Calculated properties

Sm3Ga5HfO14 [#143]
functional: r2SCAN
density: 6.83 g/cm³
energy above competing phases: 50 meV/atom

1T-PdTe2
functional: r2SCAN+rVV10, from the Fermi surface
mean plasma frequency: 5.54 eV
observed: plasma energy 4.5 eV (roughly, in the basal plane, at a low temperature, from the optical conductivity's spectral weight, on a single crystal)

SrTi(PO4)2 [#15]
functional: r2SCAN
net moment: 0.00 μB/atom

Li2CoSiO4 [#121], gap: HSE06, wavelength: 589, thickness: 500
functional: an independent-particle absorption spectrum (r2SCAN+U, shifted to HSE06's gap)
theoretical height of the onset of absorption above the band gap: 0.17 eV
spread of the onset of absorption between polarisations: 0.50 eV
absorption coefficient at 589 nm: 0.00 per μm
limiting solar efficiency of a film 500 nm thick: 0.0 %
refractive index at 589 nm: 1.72
birefringence at 589 nm: 0.037

CdFeF4 [#65], start: HSE06
functional: spin-polarised G₀W₀@HSE06
margin from the conduction edge up to the lowest empty d level by G0W0 from HSE06: 3.07 eV

KLiOs2O6 [R3]
functional: r2SCAN
density: 6.45 g/cm³
energy above competing phases: 72 meV/atom
cohesive energy: 5.00 eV/atom

γ-TiH [#131]
functional: r2SCAN
density: 4.10 g/cm³
energy above competing phases: -10 meV/atom
cohesive energy: 3.93 eV/atom
states at Fermi level: 0.44 per eV per atom

ferruccite (NaBF4) [Cmcm]
functional: HSE06, of the electrons alone, at long wavelengths
birefringence: 0.007
refractive index: 1.300
observed: refractive index 1.301 (at 589 nm, middle principal value)